Computed values

Task: estimate the r²SCAN result for As1 In1 Ni3 (Pbcm).
Answer: calculated band gap 0.00 eV

Task: estimate the WC result for Bi1 I1 Sr2 (P4/mmm) (with the lattice vectors of Ca2BiI).
Answer: calculated band gap 0.00 eV

Task: estimate the r²SCAN result for Nb4 Ta4 V1 (I4/mmm).
Answer: magnitude of the V spin magnetic moment with spin-orbit coupling 1.64 μB

In experiments on SiC (phase not stated), the cohesive energy is 6.15 eV per atom and the density is 3.211 g/cm³ (black abrasive grain, 98.7% SiC).
Q: What does r²SCAN give for silicon carbide (P3m1)?
A: The E_above_hull is 0.0 meV per atom, the E_coh is 6.44 eV atom⁻¹ and the crystallographic density Dx is 3.22 g cm⁻³.

Q: What does r²SCAN+rVV10 give for ordered Cd0.75Zn0.25S (I-42m)?
A: The magnetic moment per atom is 0.00 μ_B/atom.

Q: What does r²SCAN give for ordered La2Mg0.5Zn2.5 (P4/mmm)?
A: The smallest zinc–zinc separation d_min is 2.87 Å, the Mg–Zn nearest-neighbor distance is 2.96 Å and the La–Zn nearest-neighbor distance is 3.21 Å.

Q: What does r²SCAN give for Al1 La3 Mg1 O8 Sr1 (Amm2)?
A: The elastic constant C44 is 91.2 GPa, the elastic constant C55 is 92.2 GPa and the elastic constant C66 is 95.6 GPa.

Q: What does r²SCAN give for Ag2 Mg1 Zn2 (P4/mbm)?
A: The interband ε2 at 3 eV is 9.1 and the interband ε2 at 5 eV is 1.9.

Task: estimate the r²SCAN-L result for ordered ScTe0.5Se0.5 (R-3m).
Answer: V/N 22.8 Å³ per atom

Q: What does r²SCAN give for Pt3 Th1 (P63/mmc)?
A: The crystallographic density Dx is 18.05 g cm⁻³, the E_hull (compound itself excluded from the hull) is -40 meV per atom, the E_coh is 6.90 eV atom⁻¹ and the density of states at the Fermi level is 0.16 per eV per atom.

In experiments on SnSe (Pnma), the band gap is 0.9 eV (orthorhombic GeS type).
Task: estimate the TASK result for alpha-tin monoselenide (Pnma) (at the r2SCAN+rVV10 geometry).
Answer: calculated band gap 1.43 eV

Q: What does r²SCAN+rVV10 give for In6SeS (P2/m)?
A: The mean density of states in a window of roughly ±0.4 eV centred on EF is 0.354 states/eV per atom.

Task: estimate the r²SCAN+rVV10 result for LiTl2RhCl6 (P-3m1).
Answer: ⟨V_Bader⟩(Li) 3.4 Å3, ⟨V_Bader⟩(Tl) 30.5 Å3, ⟨V_Bader⟩(Rh) 12.9 Å3 and ⟨V_Bader⟩(Cl) 26.6 Å3

Q: What does LAK give for the (110) surface of LiCaCoH6 (F-43m) (7.1 Å film)?
A: The surface ionization potential (IP) is 5.39 eV.

Q: What does r²SCAN give for Rh3 Sm7 (P63mc)?
A: The elastic constant C11 is 88.8 GPa, the elastic constant C12 is 44.4 GPa, the elastic constant C13 is 35.6 GPa, the elastic constant C33 is 74.0 GPa and the elastic constant C44 is 16.4 GPa.

Task: estimate the PBEsol+DMFT result for C3 Mo1 Si1 Ti1 (P3m1).
Answer: maximum dynamically screened moment of a d shell in the paramagnetic state 0.194 μB, largest equal-time local magnetic moment of any d shell 1.732 μB and QP mass enhancement 1.127

Task: estimate the r²SCAN result for Na2TlVO4 (I-42m).
Answer: magnetic moment per atom 0.00 μ_B/atom

In experiments on MgF2 (P42/mnm), the bulk modulus is 99.1 GPa.
Task: estimate the r²SCAN result for rutile MgF2 (P42/mnm).
Answer: pressure dependence ∂νi/∂P of the highest-frequency vibration 7.2 cm-1/GPa, mode gamma of the highest-energy phonon 1.46, lowest mode gamma of vibrations at 50 cm-1 or higher -5.9 and bulk modulus of elasticity 105 GPa

Task: estimate the r²SCAN+U shifted to the HSE06 gap result for Hf1 O6 V2 (C2/m).
Answer: optical absorption edge at 1 μm⁻¹ (direct transitions only) 3.00 eV, calculated energy difference ΔE (absorption onset minus band gap) 0.04 eV, optical absorption edge at 10 μm⁻¹ (direct transitions only) 3.53 eV, direct contribution to the absorption coefficient at 589 nm 0.00 per μm and theoretical maximum power conversion efficiency of a 0.5 μm thick solar cell from direct absorption 4.3 %

Task: estimate the r²SCAN result for Rh2 Ru1 Ta1 (P4/mmm).
Answer: smallest rhodium–rhodium separation d_min 2.72 Å and Ta–Ru nearest-neighbor distance 2.72 Å

Task: estimate the r²SCAN+rVV10 result for Ge1 H2 S3 (Imm2).
Answer: H–S nearest-neighbor distance 1.35 Å and Ge–S nearest-neighbor distance 2.20 Å

Q: What does r²SCAN+U shifted to the HSE06 gap give for Fe1 O6 Sb1 Sn1 (P-31c)?
A: The optical absorption edge at 1 μm⁻¹ (direct transitions only) is 3.57 eV, the calculated energy difference ΔE (absorption onset minus band gap) is 0.06 eV, the optical absorption edge at 10 μm⁻¹ (direct transitions only) is 3.69 eV, the direct contribution to the absorption coefficient at 589 nm is 0.00 per μm and the theoretical maximum power conversion efficiency of a 0.5 μm thick solar cell from direct absorption is 1.0 %.

Task: estimate the r²SCAN result for C1 Cl1 Y1 (C2/m).
Answer: crystallographic density Dx 3.68 g cm⁻³, E_hull (compound itself excluded from the hull) 20 meV per atom, E_coh 5.84 eV atom⁻¹ and density of states at the Fermi level 0.24 per eV per atom

Q: What does r²SCAN with HSE06 band edges give for Al-site Mg in ordered Sc0.125Al0.875N (Cm) (2a (0.51, 0, 0.01)) (remark: further charges may be stable)?
A: The zero-phonon energy for electron capture at a centre of charge 0 is 4.23 eV, the relaxation energy for electron capture in charge state 0 is 0.60 eV, the mean energy of the phonons coupled to electron capture by a center of charge 0 is 71 meV, the lower bound on the Huang–Rhys factor S for electron capture in charge state 0 is 8.4, the classical activation energy for non-radiative electron capture by a centre of charge 0 is 5.49 eV and the vertical emission energy for radiative electron capture by the 0 state is 3.63 eV.